Computed values

Na2PbHgTe4 [I-42m] by DFT (r2SCAN) => energy of formation -0.49 eV/atom
BaTaNbO<sub>6</sub> [Pmc2<sub>1</sub>, orthorhombic] by r²SCAN, quasi-harmonic to first order => mean linear thermal expansion at 300 K by r2SCAN 7.0 10⁻⁶/K, mean linear thermal expansion from 300 to 1000 K by r2SCAN 7.9 10⁻⁶/K, mean Grüneisen parameter at 300 K by r2SCAN 1.08, thermal pressure coefficient at 300 K by r2SCAN 2.48 MPa/K
PbTiO3 [P4mm], +3% biaxial strain in the (001) plane by DFT (PBEsol) => lattice constant a 3.988 Å, lattice constant c 3.960 Å, density 7.990 g/cm³, mean distance to the nearest neighbour 2.028 Å, shortest distance from Pb to its first shell of neighbours 2.549 Å, longest distance from Pb to its first shell of neighbours 2.842 Å; vs measured: unstrained PbTiO3 (P4mm): density = 7.9 g/cm³ (single crystal); unstrained PbTiO3 (tetragonal perovskite, P4mm): a = 3.9 Å (ceramic, 300 K, powder XRD)
MoTaC<sub>2</sub> [R3m, rhombohedral] by DFT (r2SCAN) => volume 13.3 Å³/atom
hexagonal strontium nickelate by DFT (r2SCAN) => density 5.44 g/cm³, cohesive energy 4.93 eV/atom
LaRhGa3 [I4mm] by PET-OMat-S (machine-learned potential) => lowest optical phonon at the zone centre (negative if imaginary) 53.55 cm⁻¹
Sm2Ti2O7 [P21] by DFT (r2SCAN) => volume 12.1 Å³/atom
Lu<sub>2</sub>CrF<sub>8</sub> [Cmmm, orthorhombic] by r²SCAN+U => density 4.22 g/cm³, energy above competing phases 94 meV/atom